Calculated properties

| compound | space group | system | experimental value | method | remark | result |
|---|---|---|---|---|---|---|
| NaLa(SeO3)2 | P21/c | - | volume 14.64 Å³/atom (diffraction) | r²SCAN | - | volume 15 Å³ per atom |
| antiperovskite Lu$_3$InN | Pm$\bar{3}$m | - | - | r²SCAN | - | highest phonon energy 60 meV |
| C12H24Ca2N6NiO24 | P-1 | - | - | r2SCAN+U+rVV10 | - | nearest neighbours (Ca–O) 2.33 Å |
| KInGa$_2$I$_4$ | P2/m | - | - | r2SCAN+rVV10 | - | calculated least direct gap 1.57 eV; calculated band gap with spin-orbit coupling 1.50 eV |
| HfSe$_{1.5}$S$_{1.5}$ | P2$_1$/m | chemically disordered alloy | - | HSE06 | - | calculated band gap 1.6 eV |
| KBa$_2$O(001) surface | Cmme | - | - | r2SCAN+rVV10 | - | work function 2.5 eV |
| α-PbO2-type MgF$_2$ | - | - | - | r²SCAN | - | mean Bader basin volume (Mg) 4.5 Å³; mean Bader basin volume (F) 13.8 Å³ |
| AgVF$_6$ | C2/m | CB electrons | - | r2SCAN+SOC | The undoped crystal's own electrons and holes change the coefficient by 10 μV/K or more up to 10¹⁸ per cm³ at 600 K and up to 10²⁰ at 900 K, and the second set's often at heavier doping and lower temperature too. Those values, of which some even have their sign reversed, hang on the gap, and on giving electrons and holes the same relaxation time. r2SCAN usually makes a gap too narrow. HSE06 gives these bands a gap of 2.10 eV; The electrons are so heavy that they may hop rather than move in bands, which the calculation assumes | Seebeck coefficient at 600 K (doping 1e+18 per cm³) -768 μV/K; Seebeck coefficient at 600 K (doping 1e+19 per cm³) -664 μV/K; Seebeck coefficient at 600 K (doping 1e+20 per cm³) -467 μV/K; Seebeck coefficient at 600 K (doping 1e+21 per cm³) -270 μV/K |
| CsYTiS$_4$ | P2$_1$/m | - | - | r2SCAN+rVV10 | - | distance to the next valence band 0.16 eV |
| SrBi3CuS6 | Pmc21 | - | - | r²SCAN | - | volume 24 Å³ per atom |
| Hf$_2$N$_2$Te | Immm | - | - | HSEsol | - | volume 19 Å³ per atom |
| BaY$_2$O$_4$ | Pmmn | - | - | r2SCAN+rVV10 | - | volume 18 Å³ per atom |
| Hf$_4$GeC$_2$P | P$\bar{6}$m2 | - | - | r2SCAN-L | - | volume 16 Å³ per atom |
| Cs$_3$Zn(NO$_3$)I$_4$ | Pnma | - | - | r2SCAN+rVV10 | - | mean Bader charge (Cs) 0.85 e; mean Bader charge (Zn) 0.81 e; mean Bader charge (N) 0.88 e; mean Bader charge (I) -0.61 e; mean Bader charge (O) -0.60 e |
| wurtzite GaP | P63mc | +1.5% biaxial strain in the (10-10) plane, other dimensions held | - | r2SCAN+D3(BJ)-ATM | - | energy relative to the unstrained cell 6.126 meV/atom; mean in-plane stress, positive in tension 3.157 GPa |
| C$_{12}$H$_{20}$N$_6$O$_8$S$_2$Zn | C2/m | - | - | r²SCAN | - | r2SCAN gap without the coupling 2.27 eV |
| Cu$_2$GaAlSe$_2$S$_2$(001) surface | C2 | - | - | r²SCAN | - | surface energy 0.5 J/m² |
| Cs$_6$AuH$_3$Br$_2$ | C2/m | - | - | r2SCAN+rVV10 | - | formation energy -0.8 eV per atom |
| ScTe$_2$(210) surface | Pa$\bar{3}$ | - | - | r2SCAN+rVV10 | - | surface energy 0.3 J/m² |
| Ca$_4$NH$_5$ | Immm | - | - | r²SCAN | - | nearest neighbours (Ca–H) 2.28 Å; nearest neighbours (Ca–N) 2.39 Å |
| Ag$_4$CuAu$_3$Bi$_4$ | I$\bar{4}$2m | - | - | MACE-MPA-0 (machine-learned potential) | - | bulk modulus 59 GPa |
| C$_6$H$_{20}$N$_3$O$_8$P | P2$_1$ | - | - | r2SCAN+rVV10 | - | formation energy -0.7 eV per atom |
| bixbyite Sc$_2$O$_3$ | - | $\mathrm{F_{O}}$–$\mathrm{Zr_{Sc}}$ pair | - | r²SCAN | - | binding energy (positive if they attract) (F_O(+1) + Zr_Sc(+1) → F_O–Zr_Sc(+2)) -0.48 eV; binding energy (positive if they attract) (F_O(+1) + Zr_Sc(0) → F_O–Zr_Sc(+1)) 0.00 eV; binding energy (positive if they attract) (F_O(+1) + Zr_Sc(-1) → F_O–Zr_Sc(0)) 0.38 eV; binding energy (positive if they attract) (F_O(0) + Zr_Sc(-1) → F_O–Zr_Sc(-1)) 0.20 eV; binding energy (positive if they attract) (F_O(-1) + Zr_Sc(-1) → F_O–Zr_Sc(-2)) 0.04 eV |
| SrCaGaGeN | P2$_1$/m | - | - | r2SCAN+SOC | The undoped crystal's own electrons and holes change the coefficient by 10 μV/K or more up to 10¹⁸ per cm³ at 300 K, up to 10¹⁹ at 600 K and up to 10²⁰ at 900 K, and the second set's often at heavier doping and lower temperature too. Those values hang on the gap, and on giving electrons and holes the same relaxation time. r2SCAN usually makes a gap too narrow. HSE06 gives these bands a gap of 0.49 eV | undoped Seebeck coefficient (300 K) 183 μV/K; undoped Seebeck coefficient (600 K) 120 μV/K; undoped Seebeck coefficient (900 K) 104 μV/K |